Computed values

formula  symmetry  case  functional  remark  result  measured
a-HfO$_{2}$-Ta$_{2}$O$_{5}$ (molar ratio 88.3:11.7)  -  -  r2SCAN+rVV10  a learned potential made the glass  mass density 8.93 g/cc  -
(100)-oriented PrCoGa surface  No. 62  Pr-terminated, with Co beneath  r2SCAN  4f moments left out  sphere-integrated magnetic moment of the topmost cobalt atoms 1.63 Bohr magnetons  -
HfNiGe  No. 62  -  r2SCAN  metallic, and in good metals electrons carry most of the heat  B/G 1.82; longitudinal sound velocity v$_{L}$ 5.13 km s⁻¹; shear wave velocity 2.89 km s⁻¹; average sound velocity 3.21 km s⁻¹; Debye temperature θ$_{D}$ 387 K; lower limit of lattice thermal conductivity 0.99 W/m·K  -
V2O3F  Imma  -  r2SCAN+U  -  specific heat at constant volume at 298 K 0.664 J/(g K)  -
2H-TaS$_{2}$  No. 194  -  RPA@r2SCAN  -  ΔH$_{f}$ -1.25 eV per atom  formation enthalpy = -354 kJ/mol (powder, Kubaschewski's thermochemical tables)
(111)-oriented Y$_{4}$AsTe$_{2}$Se surface  No. 10  terminated by 2 Y, with AsTe$_{2}$Se beneath  r2SCAN+rVV10  -  Δz of surface Y (positive away from the slab center) -0.28 angstrom  -
BeTe  No. 216  -  PBEsol, with HSE06's band energies  -  relative contribution of acoustic phonons to the resistivity for conduction electrons, to the nearest 5 per cent 40 %; electron transport relaxation time τ$_{e}$ 120 fs; electron mobility μ$_{e}$ along the most favorable axis, from full electron–phonon matrix elements 600 cm²/Vs; absolute value of the Seebeck coefficient S at n = 10¹⁸ cm⁻³ (n-type, same model) 420 uV/K; conduction-band density-of-states mass from the HSE06 band structure 0.92 m0; relative contribution of acoustic modes to the resistivity of holes, to the nearest 5% 35 %  -
BaRaSe$_{2}$  No. 123  1/1 superlattice  PET-MAD-S 1.6+D3(BJ) (machine-learned potential)  -  V/N 37.5 Å^3/atom  -
stannite Cu$_{2}$HgGeS$_{4}$  No. 121  +2% (100) biaxial strain, out-of-plane dimension fixed  PBEsol  -  calculated electronic band gap 0.00 eV  unstrained Cu2HgGeS4 (high-temperature orthorhombic, Pmn21): band gap = 1.6 eV
Sc$_{3}$MoB$_{7}$  No. 63  -  r2SCAN  -  Im ε$_{inter}$ at ħω = 3 eV 14; Im ε$_{inter}$ at ħω = 5 eV 8.8  -
Mg15Hf  P-6m2  -  r2SCAN  -  absorption cross section per unit volume of a small sphere in water from 400 to 700 nm 9.2 μm²/μm³; absorption cross section per unit volume of a small sphere in water from 700 to 1350 nm 2.0 μm²/μm³  -
MnFeO(BO$_{3}$)  No. 62  -  r2SCAN+U  -  Mn 3d orbital occupancy per atom 5.2; VBM-referenced center of mass of the occupied Mn 3d partial DOS -2.66 eV; Fe 3d orbital occupancy per atom 5.7; VBM-referenced center of mass of the occupied Fe 3d partial DOS -7.14 eV; B 2p orbital occupancy per atom 1.0; VBM-referenced center of mass of the occupied B 2p partial DOS -6.40 eV  -
(211)-oriented TaNb$_{4}$Ni$_{4}$P$_{4}$ surface  No. 87  ISPIN = 1  r2SCAN  -  specific surface energy 2.39 J/m^2  -
Ba12GaSi3S20  Pm  -  r2SCAN+rVV10  -  S 3p orbital occupancy per atom 5.1; VBM-referenced center of mass of the occupied S 3p partial DOS -1.87 eV  -
NiGa4  Im-3m  -  r2SCAN  -  elastic constant C$_{11}$ 145 GPa; elastic constant C$_{12}$ 63.6 GPa; elastic constant C$_{44}$ 42.8 GPa  -
MnVBr$_{4}$  No. 10  -  r2SCAN+U+rVV10  -  abs(C$_{Q}$) for V 0.151 MHz; V NQR frequency ν$_{NQR}$ (highest line) 0.031 MHz  -
bilayer NbRhTe4  -  -  r2SCAN+rVV10  this method failed a lab check: work of separation  work of adhesion (W$_{ad}$) 0.371 J/m^2  -
FrPmSe$_{2}$  No. 166  -  r2SCAN+rVV10 shifted to the HSE06 gap  4f levels left out  calculated absorption onset relative to the band gap 0.56 eV; direct absorption edge (α = 10 μm⁻¹) 3.25 eV; absorption coefficient at 589 nm from direct transitions 0.00 per μm; ideal solar cell efficiency for a 0.5 μm thick absorber with direct absorption only 2.6 %  -
PtAuBi2  P-3m1  -  r2SCAN+rVV10  -  nearest-neighbour Pt–Au distance 2.79 angstrom; nearest-neighbour Pt–Bi distance 2.86 angstrom  -
Co$_{6}$Zn$_{3}$SiGe$_{2}$  No. 65  -  HISS  -  V/N 11.0 Å^3/atom  -
Ti3Ta2NbMn3Ru3  Cmm2  -  PBEsol  -  wavenumber of the lowest-lying optical phonon at the Brillouin zone centre (negative if imaginary) 116.4 cm-1  -
La$_{6}$ScGe$_{2}$S$_{14}$  No. 143  -  r2SCAN  -  average La Bader charge 1.94 e; average Sc Bader charge 1.80 e; average Ge Bader charge 1.35 e; average S Bader charge -1.15 e  -
SnZn$_{3}$S$_{2}$Se$_{2}$  No. 35  -  r2SCAN  -  calculated electronic band gap 0.68 eV  -
MgCu$_{2}$SiS$_{4}$  No. 31  -  r2SCAN  -  static k value 8.0  -